First-principles data

Compound	Space group	Case	Theory	Result	observed
CaAl₂Se₄	#66	free holes	r2SCAN + spin-orbit coupling	thermoelectric power (TEP) at 600 K with doping of 1e+18 per cubic centimetre 684 μV/K; thermoelectric power (TEP) at 600 K with doping of 1e+19 per cubic centimetre 486 μV/K; thermoelectric power (TEP) at 600 K with doping of 1e+20 per cubic centimetre 291 μV/K; thermoelectric power (TEP) at 600 K with doping of 1e+21 per cubic centimetre 117 μV/K	-
NaLi₂LaP₂	#164	-	r2SCAN shifted to the HSE06 gap	ordinary refractive index at 589 nm 3.88; refractive index n in the crystallographic c direction at λ = 589 nm 3.65	-
Sc₂TeS₂	#71	-	r2SCAN+rVV10	average QTAIM charge of Sc 1.82 e; average QTAIM charge of Te -1.10 e; average QTAIM charge of S -1.27 e	-
Mg6PdSn2	P-62m	-	r²SCAN	closest Mg–Pd contact distance 2.67 Å; closest Mg–Sn contact distance 3.02 Å	-
RuP₂(010) grown on CuInS₂(103)	-	-	r2SCAN+rVV10	separation work 1.16 J/m^2; shortest interfacial contact distance 2.18 Å; interface dipole -0.301 eV	-
MgCl2·6H2O	C2/m	-	r2SCAN+rVV10	average QTAIM charge of Mg 1.79 e; average QTAIM charge of O -1.28 e; average QTAIM charge of H 0.62 e; average QTAIM charge of Cl -0.76 e	-
BaCuIn₂Sn	#107	-	r²SCAN	median phonon energy weighted by contribution to the resistivity at 77 K 9.4 meV	-
NaY3SiS7	P63	-	r²SCAN	modulus of elasticity in shear 34.6 GPa; elastic modulus 88.8 GPa; ν 0.28; ρ 3.66 g cm⁻³; bulk modulus of elasticity 67.1 GPa; elastic anisotropy (universal index) 0.99	density 3.821 g/cm³ (hexagonal, single crystal, X-ray density)
antifluorite Na₂Se	-	-	r2SCAN+rVV10	theoretical bandgap 2.6 eV	-
MgGaAlTe₂Se₂	#1	free holes	HSE06 + spin-orbit coupling	thermoelectric power (TEP) at 300 K with doping of 1e+18 per cubic centimetre 593 μV/K; thermoelectric power (TEP) at 300 K with doping of 1e+19 per cubic centimetre 396 μV/K; thermoelectric power (TEP) at 300 K with doping of 1e+20 per cubic centimetre 208 μV/K; thermoelectric power (TEP) at 300 K with doping of 1e+21 per cubic centimetre 73 μV/K	-
BaFePtO₆	#163	-	r²SCAN	ρ 6.218 g cm⁻³; mean nearest-neighbor separation 1.954 Å; a-axis lattice constant 5.111 Å; unit-cell edge length c 11.43 Å; mean Fe-site bond distance (CN = 6) 1.851 Å	-
Ca₂MgAg₃	#164	Ta_Ca center (site 2 of 3), 1 in 12	HSE	electronic density of states near the Fermi level (within about 0.4 eV) 0.462 states/eV per atom	-
Tl₃Pb₂PuTe₆	#12	-	r2SCAN+rVV10	highest spin moment in any atom-centred sphere 4.63 Bohr magnetons	-
NaCl-type CdS	-	(311) surface plane, top layer half a layer of S, then Cd, from the bulk band edges	r²SCAN	surface electron affinity (EA) 5.0 eV	CdS (P63mc): surface electron affinity 4.8 eV (single crystal, photoemission)
BaSr14Ca	P4/mmm	-	r²SCAN	cohesive energy 1.81 eV/atom; ρ 2.63 g cm⁻³	-
Ti₂IrPtCu₂In₂	#115	-	r²SCAN	Drude plasma energy ħΩ_p 2.92 eV; RMS Fermi velocity 2.81 ×10⁵ m/s; bulk resistivity × electron mean free path 17.0 ×10⁻¹⁶ Ω m²; minimum unscreened plasma frequency 2.82 eV; largest intraband plasma frequency 2.97 eV; ρ_0λ along the best axis 16.4 ×10⁻¹⁶ Ω m²	-
Se₂S	#5	-	r2SCAN and r2SCAN+rVV10	optical permittivity ε_opt 8.18; ε_ionic 0.70; refractive index 2.86; linear birefringence 0.852; normal-incidence reflectivity from ε_∞ 0.232; electronic part of the polarisability (α_el) 13.2 Å³ per formula unit	-
SrRuO₄	#88	-	GW (G0W0@r2SCAN)	theoretical bandgap 2.4 eV	-
CdI₃	#5	-	r2SCAN+rVV10	elastic modulus c44 8.7 GPa; elastic modulus c55 6.2 GPa; elastic modulus c66 5.4 GPa; elastic modulus c15 8.5 GPa; elastic modulus c25 -1.1 GPa; elastic modulus c35 -0.7 GPa	-
Ca2AsPS6	R3	-1% biaxial strain in the (0001) plane	HSE06+D3	cell volume per atom 25 A^3/atom	-
AcPuN₃	#12	-	r²SCAN	ΔH_f -1.3 eV/atom	-
BaLa2Se4	Pnma	-	r2SCAN+rVV10	maximum phonon frequency 209 cm-1; frequency of the highest longitudinal optical (LO) mode at the Γ point 209 cm-1; phonon band center 114 cm-1; Debye temperature from the mean lattice vibrational frequency 218 K; maximum phonon gap 0 cm-1; ZPVE 21.2 meV atom⁻¹	-
Ca₃CoIn₃Sn₂	#189	Cd_Sn center, 1 in 6	r²SCAN	a-axis lattice constant 7.992 Å; unit-cell edge length c 3.983 Å; mean dopant-site bond length (CN = 9) 3.164 Å; atomic volume change ΔΩ/Ω_0 -0.334 %	-
film of InSb(110) on Sr₄P₂O(001)	-	-	r2SCAN+rVV10 with HSE06 band edges	valence-band edge of the film above that of the substrate 0.795 eV	-